GW (G0W0 from r2SCAN) gives 3R-indium monoselenide a calculated bandgap energy of 1.45 eV. When it is measured, the band gap is 1.35 eV (layered bulk crystal, polytype not specified, optical transmission).
DFT-HSE06 predicts that titanite-type AlCaO5Ta has a calculated bandgap energy of 5.61 eV.
DFT-HSE06 predicts that KAgF4 (I4/mcm) has a calculated bandgap energy of 4.09 eV.
DFT-HSE06 gives S6Si2Sn (No. 43) a calculated bandgap energy of 3.35 eV.
DFT-HSE06 predicts that (HF)(ClF) (Cmc21) has a calculated bandgap energy of 4.70 eV.
DFT-PBEsol predicts that C15 CaRh2 (at a pressure of 10 GPa) has a calculated bandgap energy of 0.00 eV. Experimentally, CaRh2 (Fd-3m) at ambient pressure has a band gap of 0 eV (a metal, no gap).
DFT-r2SCAN gives YRu2Ge2 (I4/mmm) a calculated bandgap energy of 0.00 eV.
GW (G0W0 from PBE) gives hafnia (No. 164) (under +3.6% shear between [11-20] and [0001]) a calculated bandgap energy of 6.34 eV. In experiments on unstrained HfO2 (phase not stated), the band gap is 5.8 eV (approximate value).
GW (G0W0 from PBE) predicts that hafnium germanate (No. 65) (under +1.8% shear between [001] and [100]) has a calculated bandgap energy of 3.27 eV.
DFT-PBE gives Mg3ZnO4 (I4/mmm) (+3.6% biaxial strain in the (001) plane, other dimensions held) a calculated bandgap energy of 2.13 eV.
DD-r2SCANH gives cristobalite-like boron phosphate a calculated bandgap energy of 12.10 eV.
HSE06@PBE gives Al2BaO6Sn (No. 155) (at a pressure of 4.5 GPa) a calculated bandgap energy of 1.65 eV.
DFT-PBE gives AuCaGa (No. 62) a calculated bandgap energy of 0.00 eV.
DFT-HSE06 predicts that Cs2P2Si (No. 72) has a calculated bandgap energy of 2.01 eV.
DFT-PBE predicts that Bi2CaMg2 (No. 164) has a calculated bandgap energy of 0.51 eV.
DFT-PBE gives RbNbF6 (Cmcm) a calculated bandgap energy of 5.64 eV.
DFT-r2SCAN predicts that SeTeY (No. 129) has a calculated bandgap energy of 0.00 eV.
DFT (LDA) predicts that diplatinum silicide (No. 139) (+1% equibiaxial strain in (001)) has a calculated bandgap energy of 0.00 eV.
DFT-HSE06 predicts that AgAlS2 (R3m) has a calculated bandgap energy of 2.73 eV. In experiments on AgAlS2 (I-42d), the band gap is 3.19 eV (single crystal, 300 K, thermoreflectance).
DD-RSH-CAM with spin-orbit coupling predicts that NaLi2Sb (I-4m2) has a calculated bandgap energy of 1.18 eV.
DFT-r2SCAN predicts that AlHTe (No. 24) has a calculated bandgap energy of 1.03 eV.
DFT (LDA) gives a film, in (001) orientation, of molybdenum (around 11 angstroms thick, outermost molybdenum swapped out for titanium) a calculated bandgap energy of 0.00 eV.
GLLB-SC gives vacancy-ordered double perovskite cesium hexaiodostannate a calculated bandgap energy of 1.00 eV.
G0W0 with spin-orbit coupling predicts that potassium hexafluoroaurate (No. 148) has a calculated bandgap energy of 6.29 eV.
DFT-r2SCAN gives Cu2O4W (No. 42) a calculated bandgap energy of 0.39 eV. Experimentally, Cu2O4W (P1) has a band gap of 1.97 eV (powder, diffuse reflectance).
HSEsol predicts that Cs2PbBr6 (Fm-3m) has a calculated bandgap energy of 1.36 eV.
DFT-r2SCAN predicts that BH5Mg (No. 4) has a calculated bandgap energy of 4.67 eV.
GW (G0W0 from PBE) gives cubic boron arsenide (+3% equibiaxial strain in (001)) a calculated bandgap energy of 1.16 eV. Experimentally, unstrained BAs (F-43m) has a band gap of 1.8 eV (approximate value).
r2SCAN+rVV10 predicts that α-AlGeLiO4 has a calculated bandgap energy of 4.70 eV.
DFT-r2SCAN predicts that AsBa6N3 (No. 176) has a calculated bandgap energy of 0.25 eV.
GFN1-xTB (tight binding) predicts that wurtzite silicon carbide (at a pressure of 4 GPa) has a calculated bandgap energy of 2.66 eV. In the lab, SiC (2H, P63mc) at ambient pressure shows a band gap of 3.2 eV.
PBE+D3 gives alpha-calcium fluoride (+1.5% axial strain along [001] at fixed cross-section) a calculated bandgap energy of 7.07 eV. In experiments on unstrained CaF2 (Fm-3m), the band gap is 12.0 eV (approximate value).